First-principles data

When Y2ScZn2 in Immm is calculated with DFT-r2SCAN, the formation energy relative to the convex hull is 77 meV/atom, the cohesive energy Ec is 3.29 eV per atom, the DOS at EF is 0.94 per eV per atom, the bare electronic specific heat coefficient γ is 11.15 mJ/(mol K²) and the ρ is 4.86 g/cm³.

When YPdPtAg in Pmmm is calculated with DFT-r2SCAN, the formation energy relative to the convex hull is 49 meV/atom, the cohesive energy Ec is 4.97 eV per atom, the DOS at EF is 0.18 per eV per atom, the bare electronic specific heat coefficient γ is 1.68 mJ/(mol K²), the ρ is 11.55 g/cm³ and the formation energy per atom including spin-orbit coupling is -0.760 eV per atom.

When Ti3 Zn5 in I4/mmm is calculated with DFT-r2SCAN, the formation energy relative to the convex hull is 79 meV/atom, the cohesive energy Ec is 2.88 eV per atom, the DOS at EF is 0.40 per eV per atom, the bare electronic specific heat coefficient γ is 7.52 mJ/(mol K²) and the ρ is 6.51 g/cm³.

When MgAu3Zn3 in R-3 is calculated with DFT-r2SCAN, the formation energy relative to the convex hull is 22 meV/atom, the cohesive energy Ec is 2.65 eV per atom, the DOS at EF is 0.25 per eV per atom, the bare electronic specific heat coefficient γ is 4.20 mJ/(mol K²), the ρ is 11.18 g/cm³ and the formation energy per atom including spin-orbit coupling is -0.323 eV per atom.

We ran DFT-r2SCAN on ZrZnGe2 in P4/nmm and found that its formation energy relative to the convex hull is 5 meV/atom, its cohesive energy Ec is 4.20 eV per atom, its DOS at EF is 0.14 per eV per atom, its bare electronic specific heat coefficient γ is 1.28 mJ/(mol K²) and its ρ is 7.28 g/cm³.

We ran DFT-r2SCAN on Pd7 Sb2 Sn1 Te2 in I4/mmm and found that its formation energy relative to the convex hull is 36 meV/atom, its cohesive energy Ec is 3.87 eV per atom, its DOS at EF is 0.36 per eV per atom, its bare electronic specific heat coefficient γ is 10.1 mJ/(mol K²), its ρ is 9.15 g/cm³ and its formation energy per atom including spin-orbit coupling is -0.399 eV per atom.

We ran DFT-r2SCAN on Ca2RuGa3 in P63/mmc and found that its formation energy relative to the convex hull is 0.0 meV/atom, its cohesive energy Ec is 3.68 eV per atom, its DOS at EF is 0.54 per eV per atom, its bare electronic specific heat coefficient γ is 7.56 mJ/(mol K²) and its ρ is 5.64 g/cm³.

When Mn1 Si1 Ti1 in P-62m is calculated with DFT-r2SCAN, the formation energy relative to the convex hull is 0.0 meV/atom, the cohesive energy Ec is 4.86 eV per atom, the DOS at EF is 0.44 per eV per atom, the bare electronic specific heat coefficient γ is 3.09 mJ/(mol K²) and the ρ is 5.08 g/cm³.

We ran DFT-r2SCAN on Fe4 Ge4 Sc1 Zr2 in Immm and found that its formation energy relative to the convex hull is 24 meV/atom, its cohesive energy Ec is 5.01 eV per atom, its DOS at EF is 0.49 per eV per atom, its bare electronic specific heat coefficient γ is 12.6 mJ/(mol K²) and its ρ is 7.10 g/cm³.

When Ti3Ru4Sn in Pmmm is calculated with DFT-r2SCAN, the formation energy relative to the convex hull is 46 meV/atom, the cohesive energy Ec is 6.01 eV per atom, the DOS at EF is 0.13 per eV per atom, the bare electronic specific heat coefficient γ is 2.40 mJ/(mol K²), the ρ is 9.28 g/cm³ and the formation energy per atom including spin-orbit coupling is -0.695 eV per atom.

We ran DFT-r2SCAN on Zr8NS2 in C2/m and found that its formation energy relative to the convex hull is 67 meV/atom, its cohesive energy Ec is 6.10 eV per atom, its DOS at EF is 0.87 per eV per atom, its bare electronic specific heat coefficient γ is 22.4 mJ/(mol K²) and its ρ is 6.46 g/cm³.

We ran DFT-r2SCAN on NaBaPt2Pb4 in Amm2 and found that its formation energy relative to the convex hull is 2 meV/atom, its cohesive energy Ec is 3.72 eV per atom, its DOS at EF is 0.33 per eV per atom, its bare electronic specific heat coefficient γ is 6.16 mJ/(mol K²), its ρ is 10.55 g/cm³ and its formation energy per atom including spin-orbit coupling is -0.475 eV per atom.

We ran DFT-r2SCAN on Ca2 In1 N1 in R-3m and found that its formation energy relative to the convex hull is 58 meV/atom, its cohesive energy Ec is 3.62 eV per atom, its DOS at EF is 0.28 per eV per atom, its bare electronic specific heat coefficient γ is 2.64 mJ/(mol K²) and its ρ is 3.79 g/cm³. Experiment gives Ca2 In1 N1 (Cmcm) a Sommerfeld coefficient of 4.24 mJ/(mol K²) (below 1.2 K, from the heat capacity, on a polycrystal). Experiment gives Ca2 In1 N1 (orthorhombic) a density of 3.915 g/cm³ (single crystal, 160 K, X-ray density from lattice parameters).

We ran DFT-r2SCAN on ScCuZn11 in C2/m and found that its formation energy relative to the convex hull is 0.0 meV/atom, its cohesive energy Ec is 2.04 eV per atom, its DOS at EF is 0.24 per eV per atom, its bare electronic specific heat coefficient γ is 7.4 mJ/(mol K²) and its ρ is 7.33 g/cm³.

When Al1 Ga1 Sc1 in P-6m2 is calculated with DFT-r2SCAN, the formation energy relative to the convex hull is 15 meV/atom, the cohesive energy Ec is 4.06 eV per atom, the DOS at EF is 0.38 per eV per atom, the bare electronic specific heat coefficient γ is 2.64 mJ/(mol K²) and the ρ is 4.42 g/cm³.

When La3PtGa3 in Imm2 is calculated with DFT-r2SCAN, the formation energy relative to the convex hull is 79 meV/atom, the cohesive energy Ec is 4.55 eV per atom, the DOS at EF is 0.96 per eV per atom, the bare electronic specific heat coefficient γ is 15.75 mJ/(mol K²), the ρ is 7.47 g/cm³ and the formation energy per atom including spin-orbit coupling is -0.832 eV per atom.

We ran DFT-r2SCAN on Co1 Ga1 Hf1 Rh1 in F-43m and found that its formation energy relative to the convex hull is 14 meV/atom, its cohesive energy Ec is 5.55 eV per atom, its DOS at EF is 0.28 per eV per atom, its bare electronic specific heat coefficient γ is 2.64 mJ/(mol K²), its ρ is 11.65 g/cm³ and its formation energy per atom including spin-orbit coupling is -0.707 eV per atom.

When As2 Sc3 Se1 in Immm is calculated with DFT-r2SCAN, the formation energy relative to the convex hull is 0.0 meV/atom, the cohesive energy Ec is 5.12 eV per atom, the DOS at EF is 0.30 per eV per atom, the bare electronic specific heat coefficient γ is 4.26 mJ/(mol K²) and the ρ is 4.92 g/cm³.

When P2 Sc1 Ti2 Zr1 in I4mm is calculated with DFT-r2SCAN, the formation energy relative to the convex hull is 8 meV/atom, the cohesive energy Ec is 5.57 eV per atom, the DOS at EF is 0.57 per eV per atom, the bare electronic specific heat coefficient γ is 8.04 mJ/(mol K²) and the ρ is 4.91 g/cm³.

We ran DFT-r2SCAN on Au3 Pd3 Pt2 in Immm and found that its formation energy relative to the convex hull is 45 meV/atom, its cohesive energy Ec is 4.28 eV per atom, its DOS at EF is 1.01 per eV per atom, its bare electronic specific heat coefficient γ is 19.04 mJ/(mol K²), its ρ is 16.95 g/cm³ and its formation energy per atom including spin-orbit coupling is -0.051 eV per atom.

We ran DFT-r2SCAN on Y6Ru5Pt in Immm and found that its formation energy relative to the convex hull is 20 meV/atom, its cohesive energy Ec is 5.64 eV per atom, its DOS at EF is 0.50 per eV per atom, its bare electronic specific heat coefficient γ is 14.2 mJ/(mol K²), its ρ is 8.65 g/cm³ and its formation energy per atom including spin-orbit coupling is -0.473 eV per atom.

When Be1 Cr1 Na1 Te3 in Cmcm is calculated with r2SCAN+rVV10, the formation energy relative to the convex hull is 84 meV/atom, the cohesive energy Ec is 3.29 eV per atom, the DOS at EF is 0.14 per eV per atom, the bare electronic specific heat coefficient γ is 2.04 mJ/(mol K²), the ρ is 5.17 g/cm³ and the formation energy per atom including spin-orbit coupling is -0.567 eV per atom.

When Co2 Gd1 P1 Si1 in I4mm is calculated with DFT-r2SCAN, the formation energy relative to the convex hull is 16 meV/atom, the cohesive energy Ec is 5.20 eV per atom, the DOS at EF is 0.43 per eV per atom, the bare electronic specific heat coefficient γ is 5.10 mJ/(mol K²) and the ρ is 7.75 g/cm³.

We ran DFT-r2SCAN on ThCo2SiC in Cmcm and found that its formation energy relative to the convex hull is 43 meV/atom, its cohesive energy Ec is 5.99 eV per atom, its DOS at EF is 0.55 per eV per atom, its bare electronic specific heat coefficient γ is 6.50 mJ/(mol K²), its ρ is 9.23 g/cm³ and its formation energy per atom including spin-orbit coupling is -0.463 eV per atom.

We ran r2SCAN+rVV10 on Y2GeTe in R-3m and found that its formation energy relative to the convex hull is 0.0 meV/atom, its cohesive energy Ec is 5.24 eV per atom, its DOS at EF is 0.11 per eV per atom, its bare electronic specific heat coefficient γ is 1.00 mJ/(mol K²), its ρ is 5.72 g/cm³ and its formation energy per atom including spin-orbit coupling is -1.427 eV per atom.

When Sc4BBrCl4 in C2/m is calculated with DFT-r2SCAN, the formation energy relative to the convex hull is 0.0 meV/atom, the cohesive energy Ec is 4.72 eV per atom, the DOS at EF is 0.41 per eV per atom, the bare electronic specific heat coefficient γ is 9.7 mJ/(mol K²) and the ρ is 3.19 g/cm³.

When FePdPt4P in P4/mmm is calculated with DFT-r2SCAN, the formation energy relative to the convex hull is 8 meV/atom, the cohesive energy Ec is 5.38 eV per atom, the DOS at EF is 0.24 per eV per atom, the bare electronic specific heat coefficient γ is 3.99 mJ/(mol K²), the ρ is 15.54 g/cm³ and the formation energy per atom including spin-orbit coupling is -0.373 eV per atom.

When Ag1 Cr1 Ni6 in P4/mmm is calculated with DFT-r2SCAN, the formation energy relative to the convex hull is 146 meV/atom, the cohesive energy Ec is 4.14 eV per atom, the DOS at EF is 1.05 per eV per atom, the bare electronic specific heat coefficient γ is 19.76 mJ/(mol K²) and the ρ is 9.21 g/cm³.

When Sc2 Zn1 Zr1 in P4mm is calculated with DFT-r2SCAN, the formation energy relative to the convex hull is 85 meV/atom, the cohesive energy Ec is 3.94 eV per atom, the DOS at EF is 0.87 per eV per atom, the bare electronic specific heat coefficient γ is 8.24 mJ/(mol K²) and the ρ is 4.74 g/cm³.

We ran DFT-r2SCAN on Cu2 Np1 O8 Ru1 in Cmmm and found that its formation energy relative to the convex hull is 28 meV/atom, its cohesive energy Ec is 4.97 eV per atom, its DOS at EF is 0.18 per eV per atom, its bare electronic specific heat coefficient γ is 5.0 mJ/(mol K²), its ρ is 7.47 g/cm³ and its formation energy per atom including spin-orbit coupling is -1.558 eV per atom.

We ran DFT-r2SCAN on Pt1 V1 Zr2 in P4/mmm and found that its formation energy relative to the convex hull is 72 meV/atom, its cohesive energy Ec is 6.00 eV per atom, its DOS at EF is 0.77 per eV per atom, its bare electronic specific heat coefficient γ is 7.28 mJ/(mol K²), its ρ is 9.59 g/cm³ and its formation energy per atom including spin-orbit coupling is -0.562 eV per atom.

When Y2Mn12As7 in P-6 is calculated with DFT-r2SCAN, the formation energy relative to the convex hull is 40 meV/atom, the cohesive energy Ec is 3.76 eV per atom, the DOS at EF is 0.51 per eV per atom, the bare electronic specific heat coefficient γ is 25.4 mJ/(mol K²) and the ρ is 6.64 g/cm³.